Simulation summary

At the HSE06 level, SrCa2Se3 (P-3m1, #164) shows a high-frequency dielectric constant of 4.90, an index of refraction (n) of 2.21, a double refraction of 0.002, a reflectivity below the band gap of 0.143 and an electronic polarisability of 22.1 Å³ per formula unit.
At the r²SCAN with independent particles and G0W0's gap level, rock-salt NaF (Fm-3m) (on the r2SCAN structure) shows a high-frequency dielectric constant of 1.66. As measured, NaF (Fm-3m) has an electronic permittivity of 1.74.
According to HSE06, WO3 (tungsten trioxide) (Cmcm, #63) has a high-frequency dielectric constant of 4.69, an index of refraction (n) of 2.17, a double refraction of 0.269, a reflectivity below the band gap of 0.136 and an electronic polarisability of 7.36 Å³ per formula unit. Experimentally, WO3 (P21/c) has an electronic permittivity of 5 (300 K), a refractive index of 2.3 and a size of the birefringence of 0.42 (single crystal, 298 K, maximum birefringence, modified Chaulnes method).
At the PBE0 level, SmTmO3 (Pnma, #62) shows a high-frequency dielectric constant of 3.93, a lowest optical phonon frequency at Γ of 50 1/cm and a maximum zone-center phonon frequency with LO-TO splitting of 652 1/cm.
According to r2SCAN, Sr3Ga3SbSi2O14 (P321, #150) has a high-frequency dielectric constant of 3.10, an ionic dielectric constant of 9.43, an index of refraction (n) of 1.76, a double refraction of 0.025, a reflectivity below the band gap of 0.076 and an electronic polarisability of 29.8 Å³ per formula unit.
At the r2SCAN level, SrCa5O6 (C2/m, #12) shows a high-frequency dielectric constant of 3.53, an ionic dielectric constant of 11.9, an index of refraction (n) of 1.88, a double refraction of 0.001, a reflectivity below the band gap of 0.093 and an electronic polarisability of 18.8 Å³ per formula unit.
At the HSE06 level, BaPdTe (I41md, #109) shows a high-frequency dielectric constant of 9.20, an index of refraction (n) of 3.03, a double refraction of 0.268, a reflectivity below the band gap of 0.254 and an electronic polarisability of 15.2 Å³ per formula unit.
At the r2SCAN level, LaBiCu2O2S2 (P4mm, #99) shows a high-frequency dielectric constant of 8.62, an ionic dielectric constant of 28.4, an index of refraction (n) of 2.94, a double refraction of 0.206, a reflectivity below the band gap of 0.242 and an electronic polarisability of 22.6 Å³ per formula unit.
According to HSE06, RbCd(NO2)3 (R3, #146) has a high-frequency dielectric constant of 2.61, an index of refraction (n) of 1.62, a double refraction of 0.006, a reflectivity below the band gap of 0.055 and an electronic polarisability of 12.9 Å³ per formula unit.
At the r2SCAN level, Ruddlesden-Popper SrNdCoO4 (I4mm, #107) shows a high-frequency dielectric constant of 6.11, a lowest optical phonon frequency at Γ of 119 1/cm and a maximum zone-center phonon frequency with LO-TO splitting of 695 1/cm.
At the r2SCAN level, BiF3 (bismuth trifluoride) (Pnma, #62) shows a high-frequency dielectric constant of 3.43, an ionic dielectric constant of 47.6, an index of refraction (n) of 1.85, a double refraction of 0.067, a reflectivity below the band gap of 0.089 and an electronic polarisability of 5.93 Å³ per formula unit. In the lab, BiF3 (phase not stated) shows a refractive index of 1.74 (at 589 nm).
At the r²SCAN and r²SCAN+rVV10 level, Na2Mg(SO3)2·2H2O (P-1, #2) shows a high-frequency dielectric constant of 2.41, an ionic dielectric constant of 2.61, an index of refraction (n) of 1.55, a double refraction of 0.101, a reflectivity below the band gap of 0.047 and an electronic polarisability of 14.4 Å³ per formula unit.
According to r²SCAN+U and HSE06, CaLaCrMoO6 (Pc, #7) has a high-frequency dielectric constant of 5.38, an ionic dielectric constant of 15.8, an index of refraction (n) of 2.32, a double refraction of 0.081, a reflectivity below the band gap of 0.158 and an electronic polarisability of 17.0 Å³ per formula unit.
According to r²SCAN and r²SCAN+rVV10, SrSc2Te4 (Pnma, #62) has a high-frequency dielectric constant of 9.66, an ionic dielectric constant of 9.15, an index of refraction (n) of 3.11, a double refraction of 0.168, a reflectivity below the band gap of 0.263 and an electronic polarisability of 38.0 Å³ per formula unit.
According to HSE06, US2O9 (P-1, #2) has a high-frequency dielectric constant of 2.62, an index of refraction (n) of 1.62, a double refraction of 0.049, a reflectivity below the band gap of 0.056 and an electronic polarisability of 14.4 Å³ per formula unit.
At the r²SCAN+U and HSE06 level, AgBiNiF6 (P-31c, #163) (remark: has imaginary modes) shows a high-frequency dielectric constant of 2.65, an index of refraction (n) of 1.63, a double refraction of 0.099, a reflectivity below the band gap of 0.057, an electronic polarisability of 11.6 Å³ per formula unit and a wavenumber of the highest-lying longitudinal polar phonon of 454 1/cm.